First-principles data

* ScZnCrO4 [Imma]: r2SCAN largest single-site spin moment (m_max) 2.800 μ_B
* Sr3Nd2UAs6 [C2/m]: r2SCAN+rVV10 (remark: 4f levels left out) E above hull 36 meV atom⁻¹, density ρ 6.09 g/cm3, formation enthalpy with spin-orbit coupling -1.435 eV/atom
* SnSb2Te4 [R-3m], antimony vacancy defect (v_Sb), in the growth that favours it most: r2SCAN+rVV10 with HSE06 band edges E_form at the VBM (q = 0) 0.25 eV, E_form at the VBM (q = -1) 0.25 eV, E_form at the VBM (q = -2) 0.26 eV, E_form at the VBM (q = -3) 0.27 eV
* InVO4 [I41/amd]: r2SCAN atomic volume 12.2 Å³/atom [expt.: InVO4 (Cmcm): volume = 13.53 Å³/atom (diffraction)]
* La2ScPd4Si3 [P-4m2]: r2SCAN mean atoms-in-molecules (AIM) charge on La 1.55 e, mean atoms-in-molecules (AIM) charge on Sc 1.48 e, mean atoms-in-molecules (AIM) charge on Pd -1.06 e, mean atoms-in-molecules (AIM) charge on Si -0.11 e
* La2YAs2 [P4/mbm]: r2SCAN+rVV10 mean energy of the filled arsenic 4s states measured from the Fermi level -10.93 eV, 4p-projected electron count per As site in the occupied bands 3.7, mean energy of the filled arsenic 4p states measured from the Fermi level -3.04 eV
* C22H36N6NiO2S4 [P-1]: r2SCAN+rVV10 ΔE(VB1–VB2) 0.47 eV
* TiTaCSe2 [P3m1]: HSE06+D3(BJ) (remark: without LO-TO splitting) top zone-centre optical mode 612 1/cm